crystal & symmetry & system & observed & method & remark & result \\
\hline
CuScTiO4 (copper scandium titanium oxide) & C2/m, No. 12 & - & - & r2SCAN+U & - & net spin moment 0.0 μ_B/atom \\
BaSrCeBiO6 & P-1 & - & - & r²SCAN & - & hull distance 35 meV per atom; cohesive energy 5.40 eV atom⁻¹; volumetric mass density 6.78 g/cm³; DFT+SOC formation energy -2.641 eV atom⁻¹ \\
barium titanium germanate & Cmm2, No. 35 & - & volume = 15.61 Å³/atom (diffraction) & BLYP & - & V/N 17 Å³/atom \\
LiAl5Sb4Te2 & C2 & (50-2) surface & - & r2SCAN+rVV10 & - & surface formation energy 0.6 J/m² \\
Ba2Y(CO3)2F3 & Pbcn, No. 60 & neutral Ba vacancy, Ba-rich & - & r²SCAN & - & unrelaxed defect formation energy 12.38 eV \\
Mg14NiCrO16 & Pmmm & - & - & r2SCAN+U & - & electron DOS effective mass 4.1 m_0; effective density of states at the conduction band edge at 300 K 2.1e+20 cm⁻³; energy of the next same-spin conduction band above the lowest conduction band 0.01 eV; effective mass of holes 1.1 m_0; density-of-states mass md* for holes 2.9 m_0; Nv at 300 K 1.2e+20 cm⁻³ \\
MnBeZn2O4 (manganese beryllium zinc oxide) & I-42m, No. 121 & -2.4% uniaxial strain along [110], other dimensions held & - & r²SCAN & - & lowest optical phonon frequency at Γ (imaginary shown as negative) 137.6 cm-1 \\
Cu2SiO3 & Imm2, No. 44 & - & - & r²SCAN & - & V/N 11 Å³/atom \\
Ba5CAs2 & P-1, No. 2 & - & - & r²SCAN & - & theoretical band-gap energy 0.0 eV \\
Sc3P2Te & P-3m1, No. 164 & - & - & r²SCAN & - & real permittivity ε′ at 633 nm 7.3; ε2 at 633 nm 7.1 \\
amorphous La2Hf2O7 & - & O-site H, mean over sites, Fermi level at the valence band's top, against H2 molecules and O2 molecules & - & HSE & this method failed its lab check; a learned potential made the glass; the carrier often lies away from the defect & formation energy E^f[X^q] at q = 0 5.43 eV; formation energy E^f[X^q] at q = -1 9.81 eV \\
amorphous Hf24.3La15.5O36.7N23.5 & - & - & - & r2SCAN+rVV10 & a learned potential made the glass & optical dielectric constant 5.42; static relative permittivity 25.3 \\
α-lanthanum metaborate & - & - & - & r²SCAN & - & theoretical smallest direct band-gap energy Eg,dir 5.46 eV \\
magnesium sulphide & F-43m, No. 216 & S-site N & - & r2SCAN with HSE06 band edges & further charges may be stable & unpaired electron number in the q = +2 state 1; unpaired electron number in the q = 0 state 1; unpaired electron number in the q = -1 state 0.00 \\
alunite (KAl3(SO4)2(OH)6) & - & - & size of the birefringence = 0.02 (alunite, at 589 nm, uniaxial positive) & HSE & - & ion-clamped dielectric constant 2.47; real part of the refractive index 1.57; n_max − n_min 0.021; reflectance in the transparent region below the gap 0.049; electronic polarizability αe 19.1 Å³ per formula unit \\
Rb2NdBiS4 (rubidium neodymium bismuth sulfide) & P2/m, No. 10 & - & - & r2SCAN+rVV10 & - & E_f -1.5 eV atom⁻¹ \\
FeSeO & P21/c, No. 14 & - & - & OFR2 & - & theoretical lowest direct band-gap energy E_dir 0.848 eV \\
NiAs-type scandium monotelluride & - & wavelength: 633, thickness: 10 & - & r²SCAN & - & reflectance difference between polarizations at 633 nm 11 points \\
KP3 (potassium phosphide) & P1, No. 1 & temperature: 300 & - & Boltzmann equation in r2SCAN & - & mean ratio of phonon line width to phonon frequency at 300 K (DFT-BTE, r2SCAN) 9.66 % \\
Tl2PbNpF8 (thallium lead neptunium fluoride) & I-4m2, No. 119 & - & - & HSE & - & theoretical smallest direct band-gap energy Eg,dir 3.46 eV \\
W5Si3 on AlSb(001) & - & - & - & r2SCAN with HSE06 band edges & this method failed its lab check & n-type Schottky barrier height 1.02 eV; p-type Schottky barrier height 0.56 eV \\
Cs2CaMgP2 (cesium calcium magnesium phosphide) & P-4m2, No. 115 & - & - & GGA-PBEsol & - & bulk modulus B0 25 GPa \\
intermetallic Ni2In3 & P-3m1, No. 164 & (0001) slab, terminated by In over Ni & - & r²SCAN & - & Δz of surface In (positive away from the slab center) 0.00 Å \\
intermetallic CePt4 & I4/mmm, No. 139 & - & - & SevenNet-l3i5 (machine-learned potential) & - & V/N 19 Å³/atom \\
intermetallic La2MgGa & P4/mmm, No. 123 & - & - & r²SCAN & - & lanthanum electric field gradient (Vzz) 6.43 ×10²¹ V/m²; asymmetry parameter η of the La EFG tensor 0.37; La NQCC (absolute value) 32.0 MHz; La NQR frequency ν_NQR (highest line) 6.76 MHz; magnesium electric field gradient (Vzz) -0.41 ×10²¹ V/m²; asymmetry parameter η of the Mg EFG tensor 0.00 \\
GaSCl & R3m, No. 160 & - & - & HSE06+D3(BJ) & - & theoretical lowest direct band-gap energy E_dir 3.967 eV \\
YNbIr2Sb2 & Pmn21 & - & - & GW (G0W0 from r2SCAN) & - & theoretical smallest direct band-gap energy Eg,dir 1.43 eV; QP weight at the VBM 0.77; quasiparticle residue at the bottom of the conduction band 0.75; theoretical band gap with SOC 0.83 eV; theoretical SOC-corrected minimum direct gap 1.35 eV \\
In6GaAs6Sb & R3m & - & - & PET-OMAD-S (machine-learned potential) & - & lowest optical phonon frequency at Γ (imaginary shown as negative) 23.68 cm-1 \\
HfTi2As2 & P4/mbm & - & - & r²SCAN & - & hyperbolic spectral bandwidth Δ(ħω) 0.00 eV; absorptive part ε2 of the interband dielectric function averaged from 800 to 2500 nm 39 \\
ordered YSn0.5Ge0.5 & P21/m, No. 11 & - & - & r²SCAN & - & absorptive part ε2 of the interband dielectric function averaged from 800 to 2500 nm 19 \\
Ca2InAlF8 & P2/m & - & - & HSE & - & theoretical smallest direct band-gap energy Eg,dir 3.58 eV; theoretical band gap with SOC 3.12 eV \\
Zn7Ga & I4/mmm & - & - & r²SCAN & - & ρλ along the worst axis 6.53 ×10⁻¹⁶ Ω m² \\